DFT results

GGA-PBE predicts that Ba2AlTaO6 (barium aluminum tantalate) (P4/mmm) has a formation enthalpy of -2.94 eV/atom. DFT-LDA gives ordered PdGe0.5Si0.5 (P4/mmm) a calculated VBM–CBM gap of 0.00 eV. r²SCAN, from the optical spectrum gives Au3Rb4 (I-43d) an ω_p,intra of 1.80 eV. HSE06, on the structure from r²SCAN, of the electrons alone, at long wavelengths gives BaLaO(BO3) (P-6m2) a HSE06 birefringence of 0.031 and a n (HSE06) of 1.815. r²SCAN+rVV10 gives CdO5Se2 (C2/c) a shear elastic modulus of 18 GPa and an elastic modulus (E) of 48 GPa. r²SCAN+rVV10 predicts that the (010) surface of AcAlN2 (Cmce) has a surface IP of 1.74 eV. RPBE predicts that Mo2NbSe8W (Pmm2) (remark: doubtful: it includes the strain energy of another functional's geometry) has a formation enthalpy of -0.59 eV/atom. r²SCAN+U gives KMnF4 (potassium tetrafluoromanganate(III)) (C2/c) a crystal density of 3.29 g/cc. vdW-DF3-opt2 predicts that AgHg2AuO4 (P-1) has an average volume per atom of 15.2 Å³/atom. r²SCAN gives OsCl4 (osmium(IV) chloride) (Cmmm) a crystal density of 4.39 g/cc, a signed distance to the hull of all other phases (positive above) of -90 meV per atom and a cohesive energy of 3.29 eV/atom. Experimentally, OsCl4 (cubic, P4332) has a density of 4.38 g/cm³. r²SCAN gives TiMoN2 (P-6m2) (remark: doubtful) an ω_p ∥ c of 1.343 eV. GGA-PBEsol predicts that Co3NiSi4 (R3) has a near-Fermi-level density of states (DOS, window half-width ≈ 0.4 eV) of 0.339 states/eV per atom. r²SCAN, of the electrons alone, at long wavelengths predicts that AgLuS2 (I41md) has a birefringence δ of 0.133 and a refractive index (RI) of 2.660. GGA-PBEsol predicts that NaO2Rh (R-3m) (using the CuRhO2 cell parameters) (remark: doubtful: the gap is so narrow that the bands may be crossed or inverted) has a calculated VBM–CBM gap of 0.06 eV. When unstrained NaO2Rh (R-3m) is measured, the band gap is 1.8 eV (298 K, UV-vis diffuse reflectance). PET-OMAD-S (machine-learned potential) predicts that CsCl-type ruthenium monoaluminide has a polycrystalline Poisson's ratio ν (Hill average) of 0.292, a polycrystalline P-wave velocity of 6.453 km s⁻¹, a polycrystalline shear wave velocity of 3.499 km s⁻¹ and a θ_D from elastic constants of 492.4 K. In experiments on RuAl (Pm-3m), the Poisson's ratio is 0.28 (polycrystal, experimental column of Table 8). Stillinger-Weber (force field) predicts that Hg3STe2 (I-4m2) (remark: without LO-TO splitting) has a highest optical phonon frequency at Γ of 327 cm^-1.